Simulation summary

Calculations on GaSeCl [P21/m] with HSE06+D3 yield a theoretical minimum vertical band gap of 3.560 eV.

Calculations on TiSiO4 (titanium orthosilicate) [F-43m] with TASK yield a theoretical minimum vertical band gap of 5.218 eV.

With HSE06+D3(BJ), we obtain for LiHSe (lithium hydroselenide) [P-1] (lattice parameters set to InHSe values) a theoretical minimum vertical band gap of 2.511 eV.

Calculations on TiNI [P4/nmm] with HSE06+D3(BJ) yield a theoretical minimum vertical band gap of 1.398 eV.

Calculations on C4O2S4 [P21/c] with HSE06+D3 yield a theoretical minimum vertical band gap of 3.575 eV and an orientationally averaged effective hole mass (harmonic average) of 3.987 m_0.

Experiment gives SnO2 (Pbcn) a band gap of 3.74 eV (film, optical transmission). Calculations on α-PbO2-type tin(IV) oxide [Pbcn] with HSE06 yield a theoretical minimum vertical band gap of 3.140 eV.

With optB88-vdW, we obtain for Y5InN6 [P2/m] (+0.8% equibiaxial strain in (010)) a theoretical minimum vertical band gap of 0.683 eV.

Calculations on CsYSnCl6 [P312] (-0.75% equibiaxial strain in (0001)) with HSE06 yield a theoretical minimum vertical band gap of 4.933 eV.

Calculations on C14H18Au2Cl4N2 [C2/m] with r2SCAN+D4 yield a theoretical minimum vertical band gap of 1.803 eV.

Calculations on AlTeF [P-1] with HSE06+D3(BJ) yield a theoretical minimum vertical band gap of 3.033 eV.

With HSE06+D3, we obtain for CdSbO2F [P21/m] a theoretical minimum vertical band gap of 3.175 eV.

Calculations on Pb2CdBr6 [P-31m] with revTPSS yield a theoretical minimum vertical band gap of 2.978 eV.

Calculations on ScInCO [R-3m] with MS0 yield a theoretical minimum vertical band gap of 0.211 eV.

Calculations on LiHfRhPb [F-43m] with SCAN yield a theoretical minimum vertical band gap of 1.867 eV.

With HSE06, we obtain for RbLiZnTe2 [P3m1] a theoretical minimum vertical band gap of 1.622 eV.

With evGW@r2SCAN, we obtain for ZnHgSSe [P3m1] a theoretical minimum vertical band gap of 1.351 eV.

Experimentally, unstrained LiO (P63/mmc) has an optical gap of 3.0 eV (powder, 295 K, UV/Vis diffuse reflectance). Calculations on hexagonal dilithium peroxide [P63/mmc] (-1.5% uniaxial strain parallel to [11-20]) with GGA-PBEsol yield a theoretical minimum vertical band gap of 2.090 eV.

With r2SCANh+SOC, we obtain for Ba4N2HBr [R-3m] (+0.75% equibiaxial strain in (0001)) a theoretical minimum vertical band gap of 1.979 eV.

With DD-RSH-CAM, we obtain for GaAlBAs3 [C2221] a theoretical minimum vertical band gap of 1.876 eV.

Calculations on S (elemental sulfur) [C2/c] (+0.75% equibiaxial strain in (100)) with TPSSh yield a theoretical minimum vertical band gap of 3.157 eV.

Calculations on SrMg2O3 [Immm] with LDA yield a theoretical minimum vertical band gap of 3.459 eV.

With HSE06+D3, we obtain for HgF (dimercury difluoride) [I4/mmm] (1 GPa) a theoretical minimum vertical band gap of 3.620 eV.

With HSE06, we obtain for InGa6P3As4 [R3m] a theoretical minimum vertical band gap of 1.533 eV.

Calculations on NaGaGeO4 [I-4] with HSE06 yield a theoretical minimum vertical band gap of 5.306 eV and an orientationally averaged effective hole mass (harmonic average) of 2.480 m_0.